First-principles data

Compound & Space group & System & Method & Result & measured \\
\hline
trigonal CNTaZr & P3m1 & - & DFT (PBEsol) & average DOS within approximately ±0.2 eV of the Fermi level 0.213 states/eV per atom; average v$_{F}$ 5.157 10⁵ m/s; shear modulus (VRH average) 169.1 GPa; E$_{Hill}$ 425.5 GPa; elastic tensor component C$_{11}$ 555.4 GPa; elastic tensor component C$_{12}$ 168.2 GPa & - \\
NaCl-type LaS & - & -1% biaxial strain in the (001) plane & WC & average DOS within approximately ±0.2 eV of the Fermi level 0.546 states/eV per atom; average v$_{F}$ 7.174 10⁵ m/s & - \\
rock-salt LaP & Fm$\bar{3}$m & +1.5% uniaxial strain along [001] & LDA (VWN) & average DOS within approximately ±0.2 eV of the Fermi level 0.095 states/eV per atom & - \\
body-centered cubic W & - & -2% biaxial strain in the (001) plane & DFT-LDA & average DOS within approximately ±0.2 eV of the Fermi level 0.479 states/eV per atom; average v$_{F}$ 8.518 10⁵ m/s; polarization-averaged intraband plasma energy 8.301 eV; free-carrier plasma energy in the ab plane 8.369 eV; c-axis Drude plasma frequency 8.164 eV; ρ × λ (directional average) 7.066 10⁻¹⁶ Ω m² & W (Im-3m): product of resistivity and mean free path 10.1 10⁻¹⁶ Ω m² (film, by Fuchs' model, Fuchs-Sondheimer fit of resistivity against thickness); unstrained W (Im-3m): plasma energy 6.4 eV, plasma energy 6.2 eV (295 K, Drude fit) \\
tetragonal AsNbSi & P4/nmm & -2% biaxial strain in the (001) plane & DFT (PBE) & average DOS within approximately ±0.2 eV of the Fermi level 0.220 states/eV per atom; strain energy per atom 14.10 meV/atom; ⟨σ$_{∥}$⟩ (tension positive) -7.244 GPa & - \\
CuPt & P-6m2 & - & DFT-LDA & average DOS within approximately ±0.2 eV of the Fermi level 0.405 states/eV per atom; average v$_{F}$ 7.739 10⁵ m/s & - \\
rock-salt SSc & Fm$\bar{3}$m & +2.25% uniaxial strain along [110], other dimensions held & DFT (PBEsol) & average DOS within approximately ±0.2 eV of the Fermi level 0.520 states/eV per atom; average v$_{F}$ 7.280 10⁵ m/s; polarization-averaged intraband plasma energy 6.631 eV; ρ × λ (directional average) 8.643 10⁻¹⁶ Ω m²; strain energy per atom 4.996 meV/atom; tension-positive uniaxial stress 3.996 GPa & - \\
MgSc & Pm-3m & on the lattice of MgAg & DFT (PBE) & average DOS within approximately ±0.2 eV of the Fermi level 1.120 states/eV per atom; average v$_{F}$ 3.051 10⁵ m/s & - \\
In & I4/mmm & +4.5% shear strain between [001] and [100] & DFT (PBEsol) & average DOS within approximately ±0.2 eV of the Fermi level 0.435 states/eV per atom; average v$_{F}$ 15.01 10⁵ m/s; strain energy per atom 1.673 meV/atom; shear stress σ$_{s}$ 0.514 GPa & - \\
1T-PdTe$_{2}$ & - & +1.2% biaxial strain in the (0001) plane & RPBE & average DOS within approximately ±0.2 eV of the Fermi level 0.494 states/eV per atom; average v$_{F}$ 6.060 10⁵ m/s; strain energy per atom 2.260 meV/atom; ⟨σ$_{∥}$⟩ (tension positive) 1.228 GPa & - \\
rhombohedral AlN$_{2}$Sb & R$\bar{3}$m & - & DFT-LDA & average DOS within approximately ±0.2 eV of the Fermi level 0.168 states/eV per atom; average v$_{F}$ 5.359 10⁵ m/s & - \\
rhombohedral Ga$_{2}$Li$_{3}$ & R$\bar{3}$m & - & DFT (PBEsol) & average DOS within approximately ±0.2 eV of the Fermi level 0.185 states/eV per atom; polarization-averaged intraband plasma energy 5.658 eV; free-carrier plasma energy in the ab plane 5.867 eV; c-axis Drude plasma frequency 5.215 eV; ρ × λ (directional average) 15.26 10⁻¹⁶ Ω m²; in-plane ρλ product 14.18 10⁻¹⁶ Ω m² & - \\
rock-salt ScSe & Fm-3m & +1.5% uniaxial strain along [110] & DFT (PBE) & average DOS within approximately ±0.2 eV of the Fermi level 0.643 states/eV per atom; average v$_{F}$ 6.196 10⁵ m/s; polarization-averaged intraband plasma energy 5.775 eV; ρ × λ (directional average) 9.781 10⁻¹⁶ Ω m²; strain energy per atom 1.044 meV/atom; tension-positive uniaxial stress 1.105 GPa & - \\
monoclinic AlN$_{4}$Ti$_{3}$ & C2/m & - & DFT (PBE) & average DOS within approximately ±0.2 eV of the Fermi level 0.401 states/eV per atom & - \\
trigonal AlBP$_{2}$ & P$\bar{3}$m1 & at 2 GPa & r2SCAN meta-GGA & average DOS within approximately ±0.2 eV of the Fermi level 0.279 states/eV per atom & - \\
bcc V & - & +1.5% uniaxial strain along [001] & DFT (PBE) & average DOS within approximately ±0.2 eV of the Fermi level 1.805 states/eV per atom; average v$_{F}$ 3.864 10⁵ m/s; polarization-averaged intraband plasma energy 8.015 eV; free-carrier plasma energy in the ab plane 8.049 eV; c-axis Drude plasma frequency 7.946 eV; ρ × λ (directional average) 3.511 10⁻¹⁶ Ω m² & unstrained V (Im-3m): plasma energy 4.9 eV (295 K, Drude fit), plasma energy 5.29 eV (from infrared Drude fit, optical), plasma energy 4.92 eV (from infrared Drude fit, optical) \\
C15 LaPt2 & Fd-3m & - & r2SCAN meta-GGA & average DOS within approximately ±0.2 eV of the Fermi level 0.367 states/eV per atom; polarization-averaged intraband plasma energy 3.119 eV; ρ × λ (directional average) 25.25 10⁻¹⁶ Ω m² & - \\
hexagonal close-packed Mg & - & at 2 GPa & DFT (PBE) & average DOS within approximately ±0.2 eV of the Fermi level 0.400 states/eV per atom; average v$_{F}$ 9.856 10⁵ m/s; polarization-averaged intraband plasma energy 7.675 eV; free-carrier plasma energy in the ab plane 7.531 eV; c-axis Drude plasma frequency 7.954 eV; ρ × λ (directional average) 9.551 10⁻¹⁶ Ω m² & - \\
hexagonal Si$_{2}$Ta & P6$_{2}$22 & on the lattice of CrSi2 & DFT (PBEsol) & average DOS within approximately ±0.2 eV of the Fermi level 0.355 states/eV per atom & - \\
B20 NiSi & P2$_{1}$3 & +2% uniaxial strain along [001], other dimensions held & vdW-DF-cx & average DOS within approximately ±0.2 eV of the Fermi level 0.340 states/eV per atom & - \\
β-MgPd$_{3}$ & - & - & DFT (PBE) & average DOS within approximately ±0.2 eV of the Fermi level 0.976 states/eV per atom; average v$_{F}$ 3.050 10⁵ m/s & - \\
tetragonal Co$_{2}$Fe$_{2}$NiPt & P4/mmm & - & DFT (PBE) & average DOS within approximately ±0.2 eV of the Fermi level 0.888 states/eV per atom; spin polarization ratio near the Fermi energy -66.60 %; maximum spin magnetic moment on a single atom 2.797 μ_B & - \\
hexagonal C$_{2}$SiTa & P$\bar{6}$m2 & - & r2SCAN+SOC & average DOS within approximately ±0.2 eV of the Fermi level 0.385 states/eV per atom & - \\
rock-salt HfC & Fm-3m & - & r2SCAN meta-GGA & average DOS within approximately ±0.2 eV of the Fermi level 0.121 states/eV per atom; shear modulus (VRH average) 195.8 GPa; E$_{Hill}$ 464.0 GPa; elastic tensor component C$_{11}$ 521.4 GPa; elastic tensor component C$_{12}$ 107.8 GPa; elastic tensor component C$_{44}$ 188.7 GPa & shear modulus 179 GPa (rock salt), Young's modulus 480 GPa (ceramic), C11 500 GPa, C12 114 GPa (B1 NaCl, 298 K), C44 180 GPa \\